{"formula": "triclinic TlOsCl5 (thallium osmium chloride)", "sg": "No. 2", "xc": "r2SCAN+rVV10", "electron mass (at 14° from [10−1]) [m_e]": 1.9, "electron mass (at 14° from b) [m_e]": 2.3, "electron mass (at 22° from [1−11]) [m_e]": 28}
{"formula": "KBH4", "sg": "P42/nmc", "case": "Zn substituting for B, 1 in 8", "xc": "PBEsol", "calculated widest gap near the Fermi level [eV]": 4.404, "calculated gap between filled and empty levels [eV]": 0.000}
{"formula": "orthorhombic ErOsB4 (erbium osmium boride)", "sg": "No. 55", "xc": "r2SCAN", "resistivity times mean free path along worst axis [×10⁻¹⁶ Ω m²]": 35.0}
{"formula": "tetragonal La2PtO2 (lanthanum platinum oxide)", "sg": "No. 139", "case": "(001)-oriented surface, terminated by half a layer of Pt over La, from the bulk band edges", "xc": "r2SCAN", "surface electron affinity [eV]": 3.54}
{"formula": "tetragonal intermetallic TiRu4Sn3", "sg": "No. 139", "xc": "r2SCAN", "states at the Fermi level per eV per atom of its element (Ti 3d)": 0.18, "states at the Fermi level per eV per atom of its element (Ru 4d)": 0.13, "states at the Fermi level per eV per atom of its element (Sn 5s)": 0.039, "states at the Fermi level per eV per atom of its element (Sn 5p)": 0.038}
{"formula": "RbFe3(CO3)4", "sg": "C2", "xc": "r2SCAN+U shifted to the HSE06 gap", "refractive index at 589 nm (at 53° from c)": 1.68, "refractive index at 589 nm (at 41° from c)": 1.89, "refractive index at 589 nm (at 24° from b)": 1.93}
{"formula": "orthorhombic Li2MgS4Si", "sg": "No. 31", "xc": "HSE06", "calculated band gap [eV]": 4.49}
{"formula": "Ba3AlSn2O9", "sg": "P-3m1", "xc": "r2SCAN", "electrons per atom (filled shells, Ba 5p)": 5.9, "band centre from the Fermi level (filled shells, Ba 5p) [eV]": -10.03, "electrons per atom (filled shells, Al 3p)": 0.7, "band centre from the Fermi level (filled shells, Al 3p) [eV]": -3.57, "electrons per atom (filled shells, Sn 5s)": 0.6, "band centre from the Fermi level (filled shells, Sn 5s) [eV]": -6.66}
{"formula": "monoclinic intermetallic Zr2Au4Zn3", "sg": "No. 12", "xc": "r2SCAN", "volume [Å³/atom]": 17.5}
{"formula": "Cd2V2O7", "sg": "C2/m", "xc": "r2SCAN", "nearest neighbours (V–O) [Å]": 1.70, "nearest neighbours (Cd–O) [Å]": 2.24}
{"formula": "monoclinic strontium sulphite", "sg": "No. 11", "xc": "r2SCAN", "hole mass (at 19° from [10−1]) [m_e]": 1.8, "hole mass (along [101]) [m_e]": 2.6, "hole mass (along b) [m_e]": 7.1}
{"formula": "monoclinic ordered Na0.5Li1.5BeS2", "sg": "No. 8", "xc": "PET-MAD-S 1.6 (machine-learned potential)", "formation energy [eV/atom]": -1.34}
{"formula": "half-Heusler BiHoNi", "xc": "r2SCAN", "largest shear thickness coupling k2 [%]": 0.4, "largest clamped film e31f [C/m²]": 0.25, "largest harvesting figure [GPa]": 0.3}
{"formula": "Ag2BiCl5", "sg": "C2/c", "xc": "r2SCAN+rVV10", "band centre from the valence band top (filled shells, Cl 3p) [eV]": -2.91}
{"formula": "RhCuAl6", "sg": "Fm-3m", "xc": "PBEsol", "lowest optical phonon at the zone centre (negative if imaginary) [cm⁻¹]": 77.17}
{"formula": "rhombohedral ordered MgHf0.5Zr0.5O3(10-17) surface", "sg": "No. 146", "xc": "r2SCAN", "surface energy [J/m2]": 1.17}
{"formula": "cubic K4Pa3UO12 (potassium protactinium uranium oxide)", "sg": "No. 229", "xc": "r2SCAN", "distance to the next valence band of its spin [eV]": 1.71, "distance to the valence top of the other spin [eV]": 1.66}
{"formula": "TiCo5", "sg": "F-43m", "case": "+1.5% biaxial strain in the (001) plane", "xc": "r2SCAN", "remark": "doubtful", "volume [Å³/atom]": 12.0}
{"formula": "Y2AsSe", "sg": "I41/amd", "xc": "r2SCAN", "nearest neighbours (Y–As) [Å]": 2.83, "nearest neighbours (Y–Se) [Å]": 2.89}
{"formula": "Nb12Sn3Te", "sg": "Pmmm", "xc": "r2SCAN", "states at Fermi level with spin-orbit coupling [per eV per atom]": 1.05}
{"formula": "B2 YbIn (100)/rhombohedral NaN3 (01-12)", "xc": "r2SCAN+rVV10", "shortest distance across [Å]": 2.19, "interface dipole [eV]": 0.949}
{"formula": "Sc4SbN3", "sg": "P63/mmc", "xc": "r2SCAN", "mean Bader basin volume (Sc) [Å³]": 9.7, "mean Bader basin volume (Sb) [Å³]": 29.2, "mean Bader basin volume (N) [Å³]": 14.8}
{"formula": "scheelite-type SrMoO4", "sg": "I41/a", "xc": "LDA+U", "volume [Å³/atom]": 13.7, "observed": "volume = 14.59 Å³/atom (diffraction)"}
{"formula": "monoclinic intermetallic Sc3Ag2In4", "sg": "No. 12", "xc": "r2SCAN", "states at the Fermi level per eV per atom of its element (Sc 3d)": 0.95, "states at the Fermi level per eV per atom of its element (Ag 4d)": 0.062, "states at the Fermi level per eV per atom of its element (In 5s)": 0.024, "states at the Fermi level per eV per atom of its element (In 5p)": 0.29}